{"formula": "Al2Ti7O15", "sg": "C2/m", "xc": "r2SCAN meta-GGA", "cell volume per atom [Å^3/atom]": 10.4, "measured": "volume 10.13 Å³/atom (diffraction)"}
{"formula": "CaRhIrGa2", "sg": "P4/nmm", "case": "193Ir Mössbauer spectrum", "xc": "r2SCAN meta-GGA", "isomer shift (IS) at the Ir site relative to Ir metal [mm/s]": 1.15}
{"formula": "KSmGeSe4", "sg": "P21", "xc": "r2SCAN+rVV10 and r2SCAN", "stiffness coefficient c44 [GPa]": 10.0, "stiffness coefficient c55 [GPa]": 13.4, "stiffness coefficient c66 [GPa]": 14.8, "stiffness coefficient c15 [GPa]": -8.1, "stiffness coefficient c25 [GPa]": 0.4, "stiffness coefficient c35 [GPa]": 2.1}
{"formula": "SrMg3Ga", "sg": "P21/m", "xc": "r2SCAN meta-GGA", "⟨V_Bader⟩(Sr) [Å3]": 24.0, "⟨V_Bader⟩(Mg) [Å3]": 18.6, "⟨V_Bader⟩(Ga) [Å3]": 51.8}
{"formula": "wurtzite aluminum phosphide", "sg": "P6_3mc", "case": "(0001) in-plane biaxial strain of +0.8%", "xc": "r2SCAN50", "calculated minimum direct energy gap [eV]": 5.425, "measured": "unstrained AlP (F-43m): smallest direct gap 3.62 eV"}
{"formula": "Tl2B4O5(OH)4·H2O", "sg": "P-1", "xc": "r2SCAN meta-GGA", "ΔE_f [eV atom⁻¹]": -1.75}
{"formula": "BaAuGa2Ge", "sg": "I-4m2", "xc": "r2SCAN meta-GGA", "spectral width of the indefinite-permittivity range [eV]": 0.00, "interband ε_2 averaged over 800–2500 nm": 56}
{"formula": "Li4Mn3Ti3Sn2O16", "sg": "Cm", "xc": "r2SCAN+U", "net spin magnetic moment including spin–orbit interaction [μB per formula unit]": 5.00}
{"formula": "SrIrIn4 (1 0 1)", "sg": "Pmma", "xc": "r2SCAN meta-GGA", "γ_surf [J/m²]": 0.89}
{"formula": "CrIrTe4", "sg": "C2/m", "xc": "r2SCAN+rVV10", "Cr 3d orbital occupancy per atom": 4.9, "centre of gravity of the occupied Cr 3d states with respect to the Fermi energy [eV]": -1.96, "Ir 5d orbital occupancy per atom": 8.1, "centre of gravity of the occupied Ir 5d states with respect to the Fermi energy [eV]": -2.80, "Te 5s orbital occupancy per atom": 1.8, "centre of gravity of the occupied Te 5s states with respect to the Fermi energy [eV]": -11.37}
{"formula": "Hf4ZnGaN2", "sg": "P-6m2", "xc": "rSCAN", "calculated energy gap [eV]": 0.00}
{"formula": "Nb7Co6 mu phase", "xc": "r2SCAN meta-GGA", "ΔE_f [eV atom⁻¹]": -0.08}
{"formula": "NbMnCo2", "sg": "Fm-3m", "xc": "r2SCAN meta-GGA", "Mn–Co nearest-neighbor distance [Å]": 2.58, "Nb–Co nearest-neighbor distance [Å]": 2.58}
{"formula": "Ba2Zn3In2", "sg": "C2/m", "xc": "r2SCAN meta-GGA", "K_0 [GPa]": 35}
{"formula": "Ti2Zn5Si", "sg": "Pbam", "xc": "r2SCAN meta-GGA", "reflectivity (450 nm) [%]": 47, "reflectivity (550 nm) [%]": 50, "reflectivity (633 nm) [%]": 50, "reflectivity (650 nm) [%]": 50}
{"formula": "LiPaCSe", "sg": "R-3m", "xc": "r2SCAN meta-GGA", "hole effective mass in the ab plane [mₑ]": 0.81}